When double perovskite La2CoMnO6 in P2_1/c is calculated with r²SCAN, the maximum magnetic moment on an individual atom is 2.66 Bohr magnetons, the magnetisation μ_0M is 0.60 T and the energy change from FM to the most stable non-FM ordering is 8 meV per magnetic atom. Experimentally, it has a saturation moment per atom of 0.568 μB (powder, 5 K, vibrating-sample magnetometry at 5 T).
We ran PBE on Cs2ZrSe3 in Cmcm and found that its ρ is 4.24 g/cm³ and its cohesive energy (E_coh) is 3.99 eV atom⁻¹.
We ran PBEsol on Ag (biaxial ε_∥ = -0.75%, (001) plane) (remark: doubtful: the k-mesh, or the interpolation on it, may be too coarse) and found that its strain energy is 0.309 meV atom⁻¹ and its mean in-plane stress σ_∥ (positive = tensile) is -0.554 GPa.
We ran SevenNet-l3i5 (machine-learned potential) on NaMgSb in P4/nmm (-3.6% biaxial strain in the (001) plane) and found that its cell volume per atom is 26.5 Å^3/atom. In the lab, unstrained NaMgSb (P4/nmm) shows a volume of 27.57 Å³/atom (diffraction).
We ran HSE06 on double perovskite Ba2MgWO6 in Fm-3m and found that its calculated minimum direct band gap is 4.47 eV, its ρ is 7.24 g/cm³ and its energy relative to competing phases is -44 meV atom⁻¹.
We ran LDA on LaPd2Pb in P4/mmm and found that its E_f is -0.55 eV atom⁻¹.
We ran r2SCAN+rVV10 on SeIBr2 in Imm2 and found that its calculated E_g is 0.00 eV.
When Al2AsSb in P3m1 (ε = +2% along [1-100], all other strain components zero) is calculated with LDA, the hole effective mass (harmonic mean over directions) is 0.232 m_0, the strain energy is 3.348 meV atom⁻¹ and the uniaxial stress (tension positive) is 2.147 GPa.
When Rb2SeCl6 in Fm-3m is calculated with DD-RSH-CAM with spin-orbit coupling, the calculated minimum direct energy gap less the fundamental gap with the dielectric-dependent range-separated hybrid DD-RSH-CAM is 0.29 eV.
When Ba2OBr2 in P-3m1 is calculated with optB86b-vdW, the E_f is -2.27 eV atom⁻¹.
When V2CoB2 in Immm is calculated with r²SCAN, the B_0 is 291 GPa.
We ran r2SCAN+U on Sr3Fe2W2O12 in R3 and found that its ρ is 6.45 g/cm³.
When ScNi2Ga in Fm-3m is calculated with SCAN, the near-Fermi-level density of states (DOS, window half-width ≈ 0.2 eV) is 0.576 states/eV per atom and the mean magnitude of the group velocity on the Fermi surface is 4.880 10⁵ m/s.
We ran PBE on B1 LiCl and found that its calculated E_g is 6.45 eV. When it is measured, the band gap is 9.5 eV (rock-salt, approximate).
When VMoF6 in R-3 is calculated with r2SCAN+U, the E_f is -3.00 eV atom⁻¹.
We ran rSCAN on zinc-blende InP in F-43m (at 2 GPa) and found that its hole effective mass (harmonic mean over directions) is 0.179 m_0. When InP (F-43m) at ambient pressure is measured, the hole mass is 0.64 m_e.
We ran PET-OMat-S (machine-learned potential) on Ni4Bi3AsP4 in P1 and found that its VRH shear modulus G is 36.65 GPa, its Young's modulus (Voigt–Reuss–Hill average) is 97.75 GPa, its max. Γ phonon freq. (computed cell) is 336.0 cm⁻¹ and its alloy formation enthalpy from the Pca21 parent compounds NiAsP and NiBiP is 33.51 meV atom⁻¹.
When tetragonal BaCoS2 in P4/nmm (double counting: following, kelvin: 600) is calculated with PBEsol+DMFT at 600 K, paramagnetic, the DMFT spectral gap in the paramagnetic state is 1.5 eV, the largest screened local moment along one axis from paramagnetic DMFT is 2.7 Bohr magnetons and the largest instantaneous local magnetic moment along one axis from DMFT is 2.80 Bohr magnetons.
When MnWN2 in Pbcm is calculated with r²SCAN, the ρ is 10.91 g/cm³ and the cohesive energy (E_coh) is 5.82 eV atom⁻¹.
We ran PBEsol on Ga2InP3 in P3m1 and found that its cell volume per atom is 21.8 Å^3/atom.
When Lu in P63/mmc (-2% uniaxial strain along [0001]) is calculated with PBEsol, the cell volume per atom is 27.1 Å^3/atom. When unstrained Lu (P63/mmc) is measured, the volume is 29.69 Å³/atom (diffraction).
When Cs2UTiSe6 in P-3m1 is calculated with r²SCAN, the cell volume per atom is 33.3 Å^3/atom.
We ran HSE06 with spin-orbit coupling on BrF3 in Cmc21 and found that its Rashba parameter at the valence band maximum (HSE06) is 0.07 eV Å, its HSE06 overall share of conduction-band-edge spins along a single axis is 87 %, its difference between the minimum direct gap and the fundamental gap (HSE06+SOC) is 0.25 eV, its HSE06 overall share of valence-band-edge spins along a single axis is 100 % and its HSE06 VBM valley splitting is 0.000 meV.
We ran an independent-particle absorption spectrum (r2SCAN, shifted to HSE06's gap) on NaAuH3 in C2/m and found that its IPA optical dielectric constant is 18.45, its long-wavelength birefringence in the independent-particle approximation is 2.211, its index of refraction n(λ → ∞) at the independent-particle level is 4.30, its polarization anisotropy of the absorption onset is 0.87 eV and its calculated blueshift of the optical absorption onset from the electronic band gap is 0.12 eV.
We ran r²SCAN on TaRu in P4/mmm (started as P4/mmm) and found that its cell volume per atom is 15.8 Å^3/atom. As measured, it has a volume of 15.79 Å³/atom (diffraction).
We ran PBEsol on NaCl-type BaS (-2.4% equibiaxial strain in (110), other strain components zero) and found that its average nearest-neighbour interatomic distance is 3.094 Å, its minimum first-shell coordination distance d_min of S is 3.094 Å and its longest S bond length in the first coordination shell is 3.133 Å.
We ran r²SCAN on KLiPb2Te3 in R3m and found that its static dielectric constant is 25.5.
When tetragonal double perovskite Sr2CdWO6 is calculated with HSE06, the calculated E_g is 4.71 eV.
We ran SCAN on the MgGeP2(110) surface in I-42d (8.2 Å thin film) and found that its surface electron affinity is 4.45 eV.
When TaNb2InC2 in R3m is calculated with r²SCAN, the cell volume per atom is 14.1 Å^3/atom.
When NaPdH in P2_13 is calculated with r²SCAN, the cell volume per atom is 12.8 Å^3/atom.
When EuGdAlO4 in I4mm is calculated with r²SCAN, the net magnetic moment μ is 0.00 μB per atom.